DFT results

1. Rb$_3$Ir$_2$H$_9$ (P6$_3$/mmc): r2SCAN + SOC energy separation of the spin-split valence bands 0.00 meV, linear-in-k valence-band spin-splitting parameter 0.00 eV Å, SOC-induced conduction-band spin splitting 0.00 meV, conduction band spin splitting parameter α$_c$ 0.00 eV Å
2. ZrNiAl (P$\bar{6}$2m): r²SCAN bulk modulus 148 GPa
3. RbNaPuS$_3$ (P2$_1$/m): r2SCAN+rVV10 magnetization 0.29 T
4. C$_{16}$H$_{14}$N$_2$O$_2$S (P$\bar{1}$): HSE theoretical min. direct gap 3.68 eV, theoretical band gap including spin-orbit coupling 3.61 eV
5. Sr3Pt4Si2 (C2/m): r²SCAN zz component of the Si electric-field-gradient tensor in its principal axis system 3.22 ×10²¹ V/m², quadrupole asymmetry parameter for silicon 0.29
6. Y$_2$Fe$_3$Rh$_2$B$_4$ (Fmmm): r²SCAN density of electronic states at ε$_F$ 0.15 per eV per atom
7. TaMn3Pt12 (P4/mmm): r2SCAN + SOC orbital moment of Ta for c-axis magnetisation 0.000 μB
8. ZnMo$_2$O$_4$ (Fd$\bar{3}$m), 300 K: r2SCAN+U third- to second-order force ratio F$_3$/F$_2$ in percent at classical thermal displacements 17, percentage contribution of four-phonon processes to the scattering of heat-carrying phonons 13, percentage contribution of tunneling to thermal conductivity 1
9. PbSn3Te4 (Pm-3m): r2SCAN+rVV10 pressure coefficient of the band gap dE_g/dP -69.4 meV/GPa, theoretical band-gap deformation potential dE_g/d ln V 3.18 eV, theoretical direct-gap volume deformation potential a$_V$ 3.18 eV, incompressibility K 45.9 GPa
10. Co2Ga3 (P-3m1), -1% uniaxial strain along [0001]: MS0 near-Fermi-level density of states (DOS, window half-width ≈ 0.2 eV) 0.818 states/eV per atom
11. C$_{10}$H$_7$Cl$_2$NO (P$\bar{1}$): r2SCAN+rVV10 convex hull distance ΔE$_{hull}$ 309 meV/atom, cohesive energy (E$_{coh}$) 5.06 eV/atom, crystallographic density D$_x$ 1.69 g/cm³
12. luzonite Ga$_{0.75}$Al$_{0.25}$As (P$\bar{4}$3m), V$_\text{As}$: r2SCAN with HSE06 band edges E$_{ZPL}$ (electron capture, initial charge 0) 0.83 eV, lattice reorganization energy λ (e⁻ capture, initial q = 0) 0.56 eV, ⟨ħω⟩ (e⁻ capture, initial q = 0) 13 meV, lower-bound Huang-Rhys factor for capture of an electron by the defect with charge 0 41.7, classical nonradiative multiphonon (NMP) barrier for electron capture in charge state 0 0.03 eV
13. TiTaVO$_7$ (P2$_1$3): HSE theoretical band gap 4.17 eV
14. HfZr$_2$In (P4/mmm): r²SCAN density of states at the Fermi level with spin-orbit coupling 0.93 per eV per atom
15. Ni2InSbO6 (R3): HSE highest Ni on-site moment magnitude within atom-centered spheres 1.70 μB; vs experiment: ordered moment = 1.89 μB (for Ni, at 1.7 K, by neutron diffraction, on a powder)
16. Au$_6$InSn (P$\bar{6}$m2): LDA theoretical band gap 0.00 eV